Within r²SCAN, Ba2ZrTeO6 (R-3, no. 148) is found to have a cell volume per atom of 15.4 A^3/atom. Within r2SCAN+rVV10, Li6HgBi intermetallic (P-6m2, no. 187) is found to have a maximum local magnetic moment of 0.06 μB, a saturation magnetic polarisation J_s of 0.06 T and a spin polarization ratio at the Fermi energy (absolute value) of 10 %. A two-dimensional structure of ordered GaSe0.5S0.5 (R3m, no. 160) (N = 3 layers) was studied in MACE-MPA-0+D3(BJ) (machine-learned potential), where its cleavage energy equals 0.32 J m⁻². Within r2SCAN+rVV10, SrSO4·H2O (C2/c, no. 15) is found to have a formation energy per atom of -1.93 eV/atom. Within PBE+D3(BJ), the hafnium rhenium selenide HfReSe4 (P2/m, no. 10) is found to have a density of states within about 0.2 eV of the Fermi energy of 0.514 states/eV per atom. Within r2SCAN+D4, CH2P2Cl4 (C2, no. 5) is found to have a cell volume per atom of 23.4 A^3/atom. Within optB86b-vdW, AlB2-type zirconium diboride (P6/mmm, no. 191) (-0.5% (10-10) biaxial strain) is found to have a density of states within about 0.2 eV of the Fermi energy of 0.103 states/eV per atom, an energy difference ΔE with respect to the unstrained lattice of 1.015 meV atom⁻¹ and a ⟨σ_∥⟩ (tension positive) of -3.035 GPa. Within PET-OMAD-S (machine-learned potential), α-tantalum hemicarbide (external pressure of 9 GPa) is found to have a cell volume per atom of 13.1 A^3/atom. In experiments on Ta2C (P-3m1) at ambient pressure, the volume is 13.77 Å³/atom (293 K, diffraction).